First-principles data

r2SCAN meta-GGA predicts that CaCl6Gd4KO5Y (P3) has a bulk modulus of 28 GPa. r2SCAN meta-GGA predicts that the Mg-Cu-In compound Mg2CuIn8 (P4/mmm) has an optical reflectivity R at 450 nm of 88 %, an optical reflectivity R at 550 nm of 88 %, an optical reflectivity R at 633 nm of 87 % and an optical reflectivity R at 650 nm of 87 %. PET-MAD-S 1.6 (machine-learned potential) gives TaV5W2 (I4/mmm) a lowest optical phonon frequency at Γ (imaginary shown as negative) of 123.5 1/cm. r2SCAN meta-GGA gives Pd8STe2 (C2/m) a Fermi-level DOS including spin-orbit effects of 0.47 per eV per atom. r2SCAN+rVV10 predicts that VTe2 (vanadium telluride) (C2/m) has a bulk modulus of 37 GPa. r2SCAN with spin–orbit coupling gives CB electrons in CaIr2Ge2 (calcium iridium germanide) (I4/mmm) (remark: The undoped crystal's own electrons and holes change the coefficient by 10 μV/K or more up to 10²¹ per cm³ at 300 K, up to 10²¹ at 600 K and up to 10²¹ at 900 K, and the second set's often at heavier doping and lower temperature too. Those values hang on the overlap, and on giving electrons and holes the same relaxation time) a S (300 K, doping 1e+18 cm⁻³) of -1 uV/K, a S (300 K, doping 1e+19 cm⁻³) of -1 uV/K, a S (300 K, doping 1e+20 cm⁻³) of -1 uV/K and a S (300 K, doping 1e+21 cm⁻³) of -1 uV/K. r2SCAN+rVV10 gives C11H13F3O7 (P2_1) an E_hull of 235 meV per atom, a cohesive energy Ec of 4.73 eV/atom and a ρ of 1.61 g/cm³. optB88-vdW gives hexagonal close-packed Lu an elastic constant C33 of 100 GPa, an elastic constant C44 of 32.4 GPa and an elastic constant C66 of 33.1 GPa. Experiment gives it a C33 of 81.83 GPa (hcp, single crystal, 198 K), a C44 of 26.8 GPa (295 K, measured values compiled by Hearmon) and a C66 of 27.1 GPa (hcp, single crystal, 300.1 K). r2SCAN meta-GGA gives Ti3Fe4Ge4 (titanium iron germanide) (Immm) a Ti 3d partial density of states at the Fermi level per eV per Ti atom of 0.91, a Fe 3d partial density of states at the Fermi level per eV per Fe atom of 0.59, a Ge 4s partial density of states at the Fermi level per eV per Ge atom of 0.005 and a Ge 4p partial density of states at the Fermi level per eV per Ge atom of 0.13. r2SCAN meta-GGA gives Ga2B3 (C2/m) a ρ of 4.52 g/cm³, an energy above the lowest-energy combination of other phases of 81 meV per atom, a cohesive energy Ec of 4.77 eV/atom and a density of states at the Fermi level of 0.15 per eV per atom. GGA-PBEsol gives FeBiO4 (I41/a) (at 1.5 GPa) a DOS near EF (about ±0.4 eV) of 0.421 states/eV per atom, a spin polarisation of the electronic states near the Fermi level of 53.08 % and a highest spin magnetic moment among all atomic sites of 2.156 Bohr magnetons. DD-RSH-CAM predicts that a Cd-site vacancy in CdMg2S2Se (Cmc2_1) has a trap level Et − Ev (0/-) of 1.96 eV, a trap depth Ec − Et (0/-) of 2.32 eV, a trap level Et − Ev (-/2-) of 2.14 eV and a trap depth Ec − Et (-/2-) of 2.14 eV. r2SCAN meta-GGA gives the Ag-Ga compound Ag3Ga (Pm-3m) (+1.6% (111) biaxial strain, out-of-plane dimension fixed) (remark: without LO-TO splitting) a highest optical phonon frequency at Γ of 148 1/cm. r2SCAN+rVV10 with HSE06 band edges gives F-43m BN(100) on R3m GeTe(11-20) a VBO (film relative to the substrate) of -1.76 eV and a CBO (film relative to the substrate) of 3.32 eV. r2SCAN+rVV10 shifted to the HSE06 gap gives C8H11ClN4S (P-1) a direct absorption onset at α = 1 μm⁻¹ of 3.93 eV, a calculated onset–gap separation (E_onset − E_gap) of 0.09 eV, a direct absorption onset at α = 10 μm⁻¹ of 3.99 eV, a direct-transition absorption coefficient α(589 nm) of 0.00 per μm and a photovoltaic efficiency limit of a 0.5 μm film from direct optical transitions of 0.1 %. r2SCAN meta-GGA gives the La-Cu-Ga compound La6Cu5Ga (Cmmm) a mean net atomic charge of La from Bader analysis of 1.20 e, a mean net atomic charge of Cu from Bader analysis of -1.19 e and a mean net atomic charge of Ga from Bader analysis of -1.26 e. r2SCAN with spin–orbit coupling gives CB electrons in FOY (Pnma) a S (900 K, doping 1e+18 cm⁻³) of -858 uV/K, a S (900 K, doping 1e+19 cm⁻³) of -659 uV/K, a S (900 K, doping 1e+20 cm⁻³) of -461 uV/K and a S (900 K, doping 1e+21 cm⁻³) of -262 uV/K. HSE06 hybrid DFT predicts that the (10-14) surface of RbTbSe2 (rubidium terbium selenide) (R-3m) (outermost layer Se, subsurface RbTb, from the bulk band edges) (remark: 4f levels left out) has an E_vac − E_CBM of 2.37 eV. r2SCAN+rVV10 gives RaEuCl4 (P4/mmm) a VB1–VB2 splitting in the spin channel of the VBM of 0.01 eV. r2SCAN+rVV10 predicts that F4Ge2O (Cc) has a m*_DOS (electrons) of 2.1 m_e, a conduction-band effective DOS at 300 K of 7.7e+19 cm^-3, an energy separation to the next conduction band of 0.76 eV, a mh of 6.9 m_e, a density-of-states mass md* for holes of 7.3 m_e and a hole effective density of states (Nv) at 300 K of 5e+20 cm^-3. r2SCAN meta-GGA predicts that NaZn7O8 (sodium zinc oxide) (P-4m2) (dopants on mutually distant sites) (remark: doubtful) has a defect pairing energy (negative when pairing is favourable) of 0.207 eV. r2SCAN meta-GGA predicts that TiTe (titanium telluride) (P6_3/mmc) has a largest sphere-integrated spin magnetic moment of 1.33 Bohr magnetons and a ΔE (lowest non-altermagnetic order minus lowest altermagnetic order) of -138 meV per magnetic atom. r2SCAN meta-GGA gives BaHfLa3O12ScY2 (P1) a bulk modulus of 152 GPa. r2SCAN+rVV10 gives the Ba-Ag-Bi compound BaAgBi (P6_3/mmc) a calculated fundamental gap including spin–orbit effects of 0.00 eV. GGA-PBEsol predicts that Si at the Ga position in Ba-Mg-Ga compound BaMgGa (P4/nmm) (sublattice concentration 1/8) has a DOS near EF (about ±0.4 eV) of 0.693 states/eV per atom. r2SCAN+rVV10 gives Ba3Sn2Sb4 (barium tin antimonide) (C2/c) a Sb 5s-band center vs. VBM (occupied states) of -8.53 eV, an antimony 5p occupation number per atom of 4.3 and a Sb 5p-band center vs. VBM (occupied states) of -1.57 eV. CCSD(T) embedded in RPA+ predicts that Be migration by the interstitial mechanism in InP (zinc-blende, charge +2) has a barrier to long-range migration in 3D of 1.03 eV. r2SCAN with HSE06 band edges gives Se vacancy in LaCuOSe (P4/nmm) (remark: further charges may be stable) a zero-phonon energy for hole capture at a centre of charge -2 of 2.18 eV, a lattice reorganization energy λ (h⁺ capture, initial q = -2) of 0.41 eV, an average vibrational quantum for hole capture by a center of charge -2 of 18 meV, a lower-bound estimate of the Huang–Rhys parameter S for hole trapping in charge state -2 of 22.3 and a peak emission energy Eem for hole capture at charge -2 (if radiative) of 1.77 eV. HSE06 hybrid DFT gives Li2RuO3 (lithium ruthenium oxide) (C2/c) a largest sphere-integrated Ru moment magnitude of 0.62 Bohr magnetons. r2SCAN+U predicts that double perovskite MnNd2NiO6 has a mean vibrational wavenumber of the Nd sublattice of 136 1/cm, a mean vibrational wavenumber of the Ni sublattice of 242 1/cm, a mean vibrational wavenumber of the Mn sublattice of 350 1/cm and a mean vibrational wavenumber of the O sublattice of 421 1/cm. r2SCAN meta-GGA gives Fe6Ge2P (P-62m) a phosphorus 3p occupation number per atom of 3.7 and a normalized first moment of the occupied P 3p projected density of states about EF of -6.40 eV. GGA-PBEsol predicts that the Pd-Al compound PdAl2 (Fm-3m) has a lowest optical phonon frequency at Γ (imaginary shown as negative) of 242.6 1/cm.